First-principles data

- SnVF2 [C2/m]: r²SCAN+U+rVV10 volume 19 Å³/atom
- C5H6N2O2S [P-1]: r²SCAN+rVV10 volume 10 Å³/atom; vs experimental value: volume 10.35 Å³/atom (123 K, diffraction)
- LaIr2Ge [I41/amd]: r²SCAN volume 20 Å³/atom
- NiCo3Si8 [Cmmm], biaxially strained by -2.4% in the (001) plane: GFN1-xTB (tight binding) volume 14 Å³/atom
- ScRu2Si2 [I4/mmm]: r²SCAN volume 16 Å³/atom
- In3Ga2Bi5 [R3m]: GGA-PBEsol volume 35 Å³/atom
- LaFe2Br8 [Cm]: r²SCAN+U+rVV10 volume 33 Å³/atom
- Gd3Co4Ge4 [Immm]: r²SCAN volume 17 Å³/atom
- CdSnBr6 [R-3]: r²SCAN volume 30 Å³/atom
- HfTiMoNi [F-43m]: r²SCAN volume 16 Å³/atom
- ZrTi5 [C2/c]: r²SCAN volume 18 Å³/atom
- Sr2Cu2O5 [Pbam]: r²SCAN volume 12 Å³/atom